First-principles data

rhombohedral Mn₂Ti₃Sb(PO₄)₆ in R3
functional: r²SCAN+U
atomic volume: 12.6 Å^3/atom

Cr4AsP in P4/mmm, 1 + 1 superlattice
functional: r2SCAN
remark: not the ground state; doubtful
atomic volume: 15.7 Å^3/atom

tetragonal ZrAg₂ in I4/mmm
functional: PBEsol
atomic volume: 18.3 Å^3/atom

tetragonal AuZr₁₅O₃₂ in I4̄2m
functional: r2SCAN
atomic volume: 11.3 Å^3/atom

tetragonal InP in P4₂/mnm
functional: r2SCAN
atomic volume: 27.1 Å^3/atom
experiment: InP (F-43m): volume 25.03 Å³/atom (diffraction)

orthorhombic Cr₂SiO₄ in Fddd
functional: r2SCAN
atomic volume: 10.9 Å^3/atom
experiment: volume 10.89 Å³/atom (diffraction)

rhombohedral Ti₃W₂ in R3̄m
functional: MACE-MPA-0 (machine-learned potential)
atomic volume: 16.3 Å^3/atom

monoclinic HfPdAu₄ in C2/m
functional: r2SCAN
atomic volume: 17.3 Å^3/atom

monoclinic Ir₂Cu₃Zn₄ in C2/m
functional: r2SCAN
atomic volume: 13.0 Å^3/atom

hexagonal CePtIn in P6̄2m
functional: r2SCAN
atomic volume: 23.2 Å^3/atom

monoclinic NaAgMnTe₃ in P2₁/m
functional: r²SCAN+rVV10
atomic volume: 26.1 Å^3/atom

tetragonal Gd₂Pd₂In in P4/mbm
functional: r2SCAN
atomic volume: 22.4 Å^3/atom

tetragonal Hg₄CdSe₅ in I4̄m2
functional: r²SCAN+rVV10
atomic volume: 28.9 Å^3/atom

tetragonal PdGe in P4/nmm
functional: MACE-MPA-0 (machine-learned potential)
atomic volume: 16.0 Å^3/atom
experiment: PdGe (Pnma): volume 15.75 Å³/atom (diffraction)

triclinic C₁₁H₁₄ClNO₃S in P1̄
functional: r²SCAN+rVV10
atomic volume: 9.7 Å^3/atom

orthorhombic AlPO₄ in Pnma
functional: r2SCAN
atomic volume: 17.6 Å^3/atom
experiment: AlPO4 (P3121): volume 12.86 Å³/atom (diffraction)